Laboratory data

formula & method & volume of the unit cell [Å³] \\
\hline
TaIr (Pmma, 12 atoms per cell, diffraction) & experiment & 185.7 \\
Al (fcc, Fm-3m, 4 atoms per cell, powder XRD) & experiment & 66.38 \\
CaCr2O4 (Pnma, Z = 4, diffraction) & experiment & 286.4 \\